Computed values

Compound & Space group & System & experiment & Method & Remark & Volume per atom [Å3/atom] \\
\hline
C12H14N8S2 & C2/c & - & - & r²SCAN+rVV10 & - & 9.9 \\
Hf2PbC & P63/mmc & +1.5% biaxial strain in the (0001) plane & - & DFT-r2SCAN & - & 18.3 \\
LaSc2Pd9 & P4/mmm & - & - & DFT-r2SCAN & - & 16.6 \\
Cd5OSe4 & I-4m2 & - & - & DFT-HSE06 & - & 25.7 \\
hexagonal BaNiSe3 & P63/mmc & - & - & DFT (LDA) & - & 22.6 \\
V3N & P6322 & - & - & GFN1-xTB (tight binding) & - & 11.6 \\
triclinic Zn12SnGe5O24 & P1 & - & - & r²SCANh & - & 13.4 \\
NbSbP2O10 & P4mm & - & - & DFT-PBEsol & - & 11.7 \\
monoclinic Sr3CaV4O12 & Cm & - & - & r²SCAN+U & - & 11.3 \\
trigonal BiAlRuTe5 & P-3m1 & - & - & r²SCAN+rVV10 & - & 29.3 \\
tetragonal Ba2ZnTe2F2 & P-4m2 & - & - & DFT (LDA) & - & 25.0 \\
monoclinic C2H4CdIN5 & P21/c & - & volume = 13.88 Å³/atom (293 K, diffraction) & r²SCAN+rVV10 & - & 13.4 \\
VS & Pnma & - & volume = 14.11 Å³/atom (diffraction) & DFT-r2SCAN & - & 13.5 \\
rhombohedral ScIn2YN4 & R3m & - & - & MACE-MPA-0 (machine-learned potential) & - & 13.2 \\
lintisite (Na3LiTi2Si4O14·2H2O) & - & - & - & DFT-r2SCAN & - & 10.6 \\
rhombohedral Zr3TaSe8 & R-3m & - & - & GFN1-xTB (tight binding) & doubtful: it relaxed to a cell whose proportions differ from the given one's by over 8% & 22.9 \\